Calculated properties

With r²SCAN+rVV10, we obtain for Pb3Br5Cl (space group C2/m) an occupied Cl 3p band center relative to the valence band maximum of -2.17 eV.
Calculations on TiIn2 (space group Cmmm) with r2SCAN meta-GGA yield a colour parameter L* of 77, an a* (CIELAB colour) of 2, a CIELAB b* of 1 and a C* (CIELAB color) of 2.
Calculations on SbSF (space group Pnma) with r²SCAN+rVV10 yield an unsigned quadrupole coupling constant (QCC) of S of 10.2 MHz, a highest S NQR frequency of 5.33 MHz, a F-site V_zz of -8.27 ×10²¹ V/m² and an EFG asymmetry parameter η at the F site of 0.69.
Calculations on LiTcO4 (lithium pertechnetate) (space group Cmcm) with HSE06+BSE yield an electron–hole binding energy of the lowest direct excitonic state of 2.857 eV, an energy of the first bright exciton of 3.455 eV and a threshold energy for strong absorption (10 per micrometer) of 3.424 eV.
With r2SCAN meta-GGA, we obtain for OsPt3Si4 (space group Pm) an enthalpy of formation of -0.65 eV atom⁻¹.
Calculations on MgTi8S16 (space group P-3m1) with r²SCAN+rVV10 yield an unscreened intraband plasma energy of 2.19 eV, a lowest principal unscreened plasma frequency of 0.64 eV, a lowest bulk plasmon energy of 0.67 eV, an above-plasmon transparency window width of 0.11 eV, a solar absorptance of an opaque sample of 65 % and a luminous transmittance of a 10 nm thick film of 39 %.
Calculations on CsSrNpBr6 (space group P-31c) with r²SCAN+U yield a formation energy relative to the convex hull of 32 meV per atom and a D_calc of 3.79 g/cm3.
Calculations on a zirconium self-interstitial (Zr_i) in antipolar orthorhombic zirconium(IV) oxide (in the growth that favours it most) with r²SCAN with HSE06 band edges (remark: further charges may be stable) yield a formation energy (E_F = E_g/2) of 1.36 eV.
Calculations on Mg2IrIn (space group P4/mmm) with r2SCAN meta-GGA yield an imaginary part of the interband dielectric function at 0.5 eV of 39, an imaginary part of the interband dielectric function at 0.75 eV of 55, an imaginary part of the interband dielectric function at 1 eV of 43, an imaginary part of the interband dielectric function at 1.25 eV of 28, an imaginary part of the interband dielectric function at 1.5 eV of 24 and an imaginary part of the interband dielectric function at 2 eV of 19.
With r2SCAN meta-GGA, we obtain for GdRu2SiC (space group Cmcm) a V/N of 15.1 Å³/atom. When it is measured, the volume is 15.17 Å³/atom (293 K, diffraction).
With r2SCAN meta-GGA, we obtain for the (1 0 0) facet of TaPt2 (space group Cmcm) (terminated by Pt over Ta) a surface formation energy of 2.44 J/m^2.
With r2SCAN meta-GGA, we obtain for ZnGa3Al (space group P-1) an enthalpy of formation of 0.10 eV atom⁻¹.
Calculations on CuRuO3 (space group Im-3) with r²SCAN+U yield a D_calc of 7.00 g/cm3, an energy relative to competing phases of 89 meV per atom and a N(E_F) of 0.26 per eV per atom.
Calculations on Nb6RhPd (space group Pm-3) with r2SCAN meta-GGA yield a G of 84.1 GPa, an E-modulus of 222 GPa, a Poisson's ratio of 0.32, a D_calc of 9.27 g/cm3, an incompressibility K of 204 GPa and an elastic anisotropy index Aᵁ of 0.58.
Calculations on Zr5Nb3Pd2 (space group Amm2) with vdW-DF3-opt2 yield a V/N of 19.3 Å³/atom.
Calculations on an iron atom occupying a gallium lattice site (FeGa) in AgZn3GaS5 (space group P1) with r²SCAN, against HSE06's band edges yield an energy of the defect's acceptor level (E_VBM = 0) of 1.64 eV and a distance of the deepest charge transition level from the closer band edge of 1.21 eV.
With r2SCAN meta-GGA, we obtain for ScGe2 (scandium digermanide) (space group Cmcm) a mean Sc Bader volume of 11.3 Å³ and a mean Ge Bader volume of 22.0 Å³.
With r2SCAN meta-GGA, we obtain for the (10-11) facet of Ti8CN4 (space group R-3m) (terminated by a half layer of N over 4 Ti) a N surface-atom displacement along the outward normal, referenced to the slab center of -0.20 Å.
Calculations on La2Ga2Al (space group P4/mbm) with r2SCAN meta-GGA yield an enthalpy of formation of -0.61 eV atom⁻¹.
Calculations on InCrSeF2 (space group P4/mmm) with r2SCAN meta-GGA yield a local magnetic moment on Cr of 2.98 μB.
With r2SCAN meta-GGA, we obtain for NbNiPd (space group Pmmn) a Nb 4d contribution to N(E_F) in states per eV per Nb atom of 0.90, a Ni 3d contribution to N(E_F) in states per eV per Ni atom of 0.48 and a Pd 4d contribution to N(E_F) in states per eV per Pd atom of 0.24.
With DFT (PBEsol), we obtain for GaSc2In3N6 (space group P3m1) (remark: without LO-TO splitting) a highest phonon wavenumber at q = 0 (without LO–TO splitting) of 616 1/cm.
Calculations on the (1 0 -1) facet of Na3SbO4 (trisodium antimonate) (space group P2/c) (terminated by O over O and Na3Sb, from the bulk band edges) with HSE06 hybrid DFT yield a surface ionization potential (IP) of 6.29 eV.
Calculations on the FeB-type ZrGe(010)/cubic GeTe(110) interface with r²SCAN+rVV10 yield a minimum atom–atom distance between film and substrate of 2.55 Å and an interface dipole potential step ΔV of -1.02 eV.